| Formula | Space group | System | Theory | Result |
|---|---|---|---|---|
| potassium sodium tungsten fluoride K₂NaWF₆ | Fm3̄m | - | r2SCAN+U | density 4.29 g/cm³; energy above competing phases 2 meV/atom |
| intermetallic LaPdCuAl₂ | P4/nmm | - | r2SCAN | width of hyperbolic range 0.00 eV; mean interband ε2 from 800 to 2500 nm 36 |
| ordered MgTe₀.₅Se₀.₅ | Cm | Se self-interstitial, under the most favorable growth conditions for the defect | r2SCAN+rVV10 with HSE06 band edges | formation energy with Fermi level at valence band top (charge 0) 2.19 eV; formation energy with Fermi level at valence band top (charge -1) 4.41 eV; formation energy with Fermi level at valence band top (charge -2) 6.73 eV |
| CaCoPoO₅ | C2/c | - | r2SCAN+U | volume 14.0 Å³/atom |
| KGd(CO₃)₂ | C2/c | - | an estimate of Ce³⁺'s light (PBEsol ΔSCF and a learned potential's force constants, scaled to measurement) | estimated energy of Ce³⁺'s 5d-4f emission 3.17 eV |
| Ga₄BAs₅ | I4̄m2 | -2% axial strain in the [100] direction | CHGNet 0.3.0 (machine-learned potential) | lowest optical phonon at the zone centre (negative if imaginary) 21.90 cm⁻¹ |
| intermetallic Cr₂Ir | Fd3̄m | ε_biax = +1% in the (001) plane | TM | volume 12.2 Å³/atom |
| Sr₂CaBN₃ | P4/mmm | - | BEEF-vdW | computed smallest direct gap 0.953 eV |
| BaMgPdSn2 | I-4m2 | - | r2SCAN | mean Bader basin volume (Ba) 28.0 Å³; mean Bader basin volume (Mg) 7.5 Å³; mean Bader basin volume (Pd) 26.9 Å³; mean Bader basin volume (Sn) 35.4 Å³ |
| TaW₂O₇F₂ | C2 | - | r2SCAN | net magnetic moment 0.00 μB/atom |
| zinc nickel iron oxide ZnNiFe₄O₈ | R3m | - | r2SCAN+U | electrons per atom (filled shells, Zn 3d) 9.9; band centre from the valence band top (filled shells, Zn 3d) -4.63 eV; electrons per atom (filled shells, Ni 3d) 8.2; band centre from the valence band top (filled shells, Ni 3d) -2.54 eV; electrons per atom (filled shells, Fe 3d) 5.7; band centre from the valence band top (filled shells, Fe 3d) -5.94 eV |
| intermetallic Ag₃Zn₂Ga₆ | R3̄m | - | r2SCAN | permittivity at 633 nm (ε1) -30; permittivity at 633 nm (ε2) 24 |